Formula & Space group & Case & experiment & Functional & Remark & Result \\
\hline
BaBr$_8$Li$_2$Th & #10 & - & - & hybrid DFT (HSE06) & - & calculated band gap 4.66 eV \\
AgBaGaGe$_2$ & #119 & - & - & DFT (r2SCAN) & - & colour CIELAB (L*) 78; colour CIELAB (a*) -2; colour CIELAB (b*) 2; colour CIELAB (C*) 3 \\
AlGaO$_4$Zn & #74 & hole carriers & - & r²SCAN + spin-orbit coupling & - & highest power factor over relaxation time (300 K) 48 ×10¹⁰ W/(m K² s); highest power factor over relaxation time (600 K) 62 ×10¹⁰ W/(m K² s); highest power factor over relaxation time (900 K) 69 ×10¹⁰ W/(m K² s) \\
Ca$_3$MoN$_4$ & #31 & - & - & DFT (r2SCAN) & - & largest Pockels coefficient 1.64 pm/V; largest n3r 18.4 pm/V; largest n3r over the permittivity along the field 1.44 pm/V \\
rutile-type vanadium(II) fluoride & - & - & density 3960 kg/m³ (tetragonal) & r²SCAN+U & - & energy above hull 0.0 meV/atom; density 3.94 g/cm³ \\
Cs$_4$Rb$_2$BiAs & #187 & - & - & r²SCAN+rVV10 & - & energy of formation -0.47 eV/atom \\
K$_3$LiPu$_2$Se$_6$ & #12 & - & - & r²SCAN+rVV10 & - & cohesive energy 3.90 eV/atom; density 5.26 g/cm³; formation energy with spin-orbit coupling -1.594 eV/atom \\
CuZn2SeO6 & C2/c & - & - & r²SCAN+U & - & net moment 0.00 μB/atom \\
ZrAu & P4/nmm & - & - & DFT (r2SCAN) & - & density 12.01 g/cm³; energy above competing phases -17 meV/atom; cohesive energy 5.16 eV/atom; states at Fermi level 0.52 per eV per atom \\
Au$_3$CoY$_4$ & #123 & - & - & DFT (r2SCAN) & - & reflectance (450 nm) 36 %; reflectance (550 nm) 38 %; reflectance (633 nm) 45 %; reflectance (650 nm) 47 % \\
CdO$_4$Sr$_3$ & #65 & - & - & r²SCAN shifted to the HSE06 gap & - & refractive index at long wavelengths 1.93; electronic permittivity 3.73; refractive index at 589 nm 1.98; birefringence at long wavelengths 0.014; birefringence at 589 nm 0.016; Abbe number 26 \\
BaCsNbSe$_4$ & #11 & - & - & hybrid DFT (HSE06) & - & calculated band gap 2.53 eV \\
NNd$_2$O$_3$Sc & #107 & - & - & PBEsol+U+SOC & doubtful & hole mass (harmonic mean over directions) 0.591 m_e \\
Ba2Al7Ge & P-4m2 & - & - & DFT (r2SCAN) & - & shear modulus 36.8 GPa; Young's modulus 90.2 GPa; Poisson ratio 0.22; density 3.77 g/cm³; hydrostatic bulk modulus 54.4 GPa; universal anisotropy index 0.23 \\
InSiY & #63 & - & - & DFT (r2SCAN) & - & elastic constant (C11) 119 GPa; elastic constant (C12) 50.1 GPa; elastic constant (C13) 55.1 GPa; elastic constant (C22) 92.8 GPa; elastic constant (C23) 46.5 GPa; elastic constant (C33) 131 GPa \\
CaITeTl & #160 & - & - & r²SCAN shifted to the HSE06 gap + spin-orbit coupling & - & refractive index at long wavelengths 2.48; electronic permittivity 6.16; refractive index at 589 nm 2.74; birefringence at long wavelengths 0.045; birefringence at 589 nm 0.039; onset of direct absorption at 1 per μm 2.80 eV \\
wurtzite gallium phosphide & - & [1-100], [0001] shear strain component = +3% & GaP (P63mc): band gap 2.19 eV (nanostructure, film, 10 K, photoluminescence excitation) & DFT (r2SCAN) & - & calculated band gap 1.65 eV \\
Bi$_2$InSe$_4$ & #166 & - & - & r²SCAN+rVV10 & - & bulk modulus 36 GPa \\
Y3Ir & Cmcm & at 8 GPa & - & PET-MAD-S 1.6 (machine-learned potential) & - & volume 24.0 Å³/atom \\
FeGa$_3$Hf$_2$ & #194 & - & - & r²SCAN + spin-orbit coupling & - & orbital moments (spins along c, Fe) 0.085 μB \\
AuCoPd$_2$ & #123 & - & - & PET-OMat-S (machine-learned potential) & - & energy of formation -0.02 eV/atom \\
Hg3CdSeTe3 & Pmm2 & - & - & hybrid DFT (HSE06) & - & volume 33.8 Å³/atom \\
cubic MgO(100)/orthorhombic MoO$_3$(100) heterojunction & - & - & - & r²SCAN+rVV10 with HSE06 band edges & - & valence offset (film less substrate) 1.91 eV; conduction offset (film less substrate) 5.40 eV \\
ClSbSr$_2$ & #141 & - & - & r²SCAN+rVV10 shifted to the HSE06 gap & - & refractive index at long wavelengths 2.50; electronic permittivity 6.26; refractive index at 589 nm 2.93; birefringence at long wavelengths 0.124; birefringence at 589 nm 0.008; onset of direct absorption at 1 per μm 1.43 eV \\